TlFe4Sb12 (filled skutterudite, Im-3, Z = 2) | experimental | unit cell volume 778 Å³
TlYbSe2 (R-3m, hexagonal axes, 12 atoms per cell, 295 K, powder XRD) | experimental | unit cell volume 333 Å³
C8H20Cl2CoN4O4 (P-1, 39 atoms per cell, 150 K, diffraction) | experimental | unit cell volume 399 Å³
K2MgB4H20N4 (I41/a, Z = 4, 298 K, diffraction) | experimental | unit cell volume 1250 Å³
BClO2F4 (Cc, 32 atoms per cell, diffraction) | experimental | unit cell volume 452 Å³
Ag2SeO4 (Fddd, Z = 8, diffraction) | experimental | unit cell volume 818 Å³
SrO2 (I4/mmm, 6 atoms per cell, diffraction) | experimental | unit cell volume 83 Å³
Sr2FeMoO6 (tetragonal, I4/m, 20 atoms per cell) | experimental | unit cell volume 245 Å³
Nb2Cd2O7 (Fd-3m, Z = 8, diffraction) | experimental | unit cell volume 1120 Å³
C12H6F3OS (Cmce, 184 atoms per cell, 293 K, diffraction) | experimental | unit cell volume 2110 Å³
Ti2GeC (P63/mmc, 8 atoms per cell, 298 K) | experimental | unit cell volume 106 Å³
Cs3Fe2Br9 (P63/mmc, 28 atoms per cell, 299 K, diffraction) | experimental | unit cell volume 916 Å³